According to r²SCAN+U, Cr3Sb2AsO12 (Cmmm) has a magnetic moment of 0.00 μB per atom.

At the DFT (PBEsol) level, Ta₂ZrC₃ (I4/mmm) shows a volume of 11.5 Å³ per atom.

According to r2SCAN meta-GGA, BeB2C2 (P-3m1) has a density of 2.30 g/cm³ and a cohesive energy of 6.24 eV/atom.

According to HSE06@PBE, Cs2Zn3N2Te (P6/mmm) has a theoretical band gap of 1.35 eV.

According to WC, the LaPd₂As₂ (100) surface (I4/mmm) (4.3 Å slab) (remark: doubtful: it includes the strain energy of another functional's geometry) has a surface energy of 1.11 J/m².

At the rev-vdW-DF2 level, BiGeI (R-3m) shows a density of 6.32 g/cm³, an energy above competing phases of 133 meV/atom and a states at Fermi level of 0.11 per eV per atom.

At the DFT (PBE) level, BaLaPt₂ (Fm-3m) shows a volume of 26.1 Å³ per atom.

At the PET-MAD, anharmonic (SCPH), on a structure that the potential relaxed and DFT didn't level, BaCu₂Te₂ (Pnma) (temperature: 300) shows a lowest static frequency in the superlattice at 300 K by SCPH in a learned potential of 23 cm⁻¹, a static frequency of the softest mode that doubles the cell at 300 K by SCPH in a learned potential of 23 cm⁻¹, an anharmonicity σ at 300 K by SCPH in a learned potential of 0.35, a vibrational free energy at 300 K by SCPH in a learned potential of -62.0 meV per atom and a temperature from which it is stable by SCPH in a learned potential of 0.0 K.

According to r²SCAN, for the best-conducting or the mean polarisation, Zr2CSb (P63/mmc) (remark: above a zero of ε1 at 2.51 eV that is too damped to count) has an energy of the lowest plasmon for the best-conducting or the mean polarisation of 18.24 eV.

According to r2SCAN meta-GGA, MgCuBe (Imma) has a bulk modulus of 99 GPa.

According to r²SCAN+rVV10, calcium dioxide (CaO₂) (C2/c) has a magnetic moment of 0.00 μB per atom.

Measurements on Ti (P63/mmc) find a volume of 17.64 Å³/atom (diffraction). According to PET-OMAD-S (machine-learned potential), fcc titanium has a volume of 16.7 Å³ per atom.